## Heusler MnCo2Si [Fm-3m]
r²SCAN results
highest mode slope: 2.9 cm-1/GPa
highest mode Gruneisen parameter: 2.08
least Gruneisen parameter of modes from 50 cm-1: 1.79
bulk modulus: 237 GPa

## rhombohedral CuRhO2(10-14)/β-Ag2MoO4(110) stack
r2SCAN+rVV10 results
shortest distance across: 1.79 Å

## MnFe2Ti3P6O24 [P1]
r2SCAN+U results
shear modulus: 46.8 GPa
Young's modulus: 125 GPa
Poisson ratio: 0.34
density: 3.30 g/cm³
hydrostatic bulk modulus: 126 GPa
universal anisotropy index: 0.48

## CuPd3Ba3 [C2/m]
r²SCAN results
field gradient Vzz (Cu): 4.10 ×10²¹ V/m²
field gradient's asymmetry (Cu): 0.22
quadrupole coupling size (Cu): 21.8 MHz
highest NQR line (Cu): 11.0 MHz

## CrOF [Cmcm]
r2SCAN+U+rVV10 and HSE06 results
highest polar longitudinal frequency: 753 cm-1

## Pd3NiAg3O8 [C2/m]
r2SCAN+U results
mean Bader basin volume (Ag): 17.6 Å³
mean Bader basin volume (Ni): 8.5 Å³
mean Bader basin volume (Pd): 11.3 Å³
mean Bader basin volume (O): 11.1 Å³

## GaAu4Mg2Y [R-3m]
r²SCAN results
unscreened plasma energy of free electrons: 5.51 eV
lowest plasmon: 11.78 eV
plasmonic quality −ε1/ε2 at 633 nm: 0.49
sunlight absorbed by an opaque piece: 29 %
daylight through a 10 nm film: 20 %
width of hyperbolic range: 0.00 eV

## Au6TiSc [Pmm2]
r²SCAN results
resistivity times mean free path along worst axis: 31.2 ×10⁻¹⁶ Ω m²
spin polarisation of current: -19 %

## Al3MoHf2 [R-3m]
r²SCAN results
nearest neighbours (Al–Al): 2.63 Å
nearest neighbours (Mo–Al): 2.66 Å
nearest neighbours (Hf–Al): 3.08 Å

## PtGd2BaO5 [P4/mbm]
r²SCAN results
vibrational free energy (50 K): 50 meV/atom
vibrational free energy (100 K): 47 meV/atom
vibrational free energy (200 K): 32 meV/atom
vibrational free energy (298 K): 9 meV/atom
vibrational free energy (600 K): -102 meV/atom
vibrational free energy (1000 K): -307 meV/atom

## GaZrNi2 [P6_3/mmc]
r²SCAN results
volume: 14.4 Å³/atom
experiment: GaZrNi2 (Fm-3m): volume = 14.21 Å³/atom (diffraction)

## ordered W0.5Mo0.5S1.5Se0.5, two-dimensional (2D) nanosheet
optB86b-vdW results
hole mass (harmonic mean over directions): 0.509 m_e

## C26H34Br2N2 [P-1]
r2SCAN+rVV10 results
field gradient Vzz (N): -10.7 ×10²¹ V/m²
field gradient's asymmetry (N): 0.13
quadrupole coupling size (N): 5.31 MHz
highest NQR line (N): 4.15 MHz
field gradient Vzz (Br): 72.6 ×10²¹ V/m²
field gradient's asymmetry (Br): 0.09

## C4H4BrCsN2O3 [P2_1/c]
r2SCAN+rVV10 results
rms displacement along one axis at 0 K (Cs): 0.050 Å
rms displacement along one axis at 0 K (C): 0.064 Å
rms displacement along one axis at 0 K (O): 0.077 Å
rms displacement along one axis at 0 K (N): 0.069 Å
rms displacement along one axis at 0 K (H): 0.137 Å
rms displacement along one axis at 0 K (Br): 0.057 Å

## CaCN2 [R-3m], P on N's site
r2SCAN with HSE06 band edges results
remark: further charges may be stable
emission width at 300 K (electron capture at charge +1): 0.59 eV

## ordered Ga1.5Al0.5O3 [R-3]
r²SCAN results
highest phonon frequency: 759 cm-1
highest longitudinal phonon frequency at gamma: 759 cm-1
mean phonon frequency: 414 cm-1
Debye temperature of the mean phonon frequency: 794 K
widest phonon gap: 0 cm-1
zero point energy: 77.0 meV/atom

## Be [P6_3/mmc]
PET-OMAD, harmonic, on a structure that the potential relaxed and DFT didn't results
remark: the same as without the splitting, since it has no polar mode
highest phonon at Γ with LO-TO splitting: 701 cm⁻¹

## PtLaSi [P-6m2]
r²SCAN results
permittivity at 633 nm (ε1): -6.4
permittivity at 633 nm (ε2): 15

## Y2Mg3Ag4 [P-3m1]
r²SCAN results
mean Bader charge (Y): 1.59 e
mean Bader charge (Mg): 1.30 e
mean Bader charge (Ag): -1.77 e

## amorphous B0.37Si0.32Y0.31O0.664N0.664
r2SCAN+rVV10 results
remark: a learned potential made the glass
mean Born charge (B): 1.98 e
mean Born charge (N): -2.32 e
mean Born charge (O): -2.05 e
mean Born charge (Si): 3.19 e
mean Born charge (Y): 3.70 e

## CuNa5As2 [R-3m]
r²SCAN results
hole mass (harmonic mean over directions): 0.596 m_e

## Mo5Bi14O36 [C2]
r²SCAN results
strongest infrared line: 738 cm-1
strongest infrared line's intensity: 4845 km/mol
total infrared intensity: 62199 km/mol
highest polar longitudinal frequency: 901 cm-1

## CuLaCaSi3 [Fmmm]
r²SCAN results
nearest neighbours (Cu–Si): 2.28 Å
nearest neighbours (Ca–Si): 3.19 Å
nearest neighbours (La–Si): 3.20 Å

## Fm-3m Cu(111) on Fm-3m CaSe(100)
r2SCAN+rVV10 results
shortest distance across: 2.52 Å
interface dipole: 1.94 eV